Values from experiment

Ca2Si3PbO9 (P-1, 30 atoms per cell, diffraction) | measured | conventional cell volume 397.3 Å³, or 13.24 Å³ per atom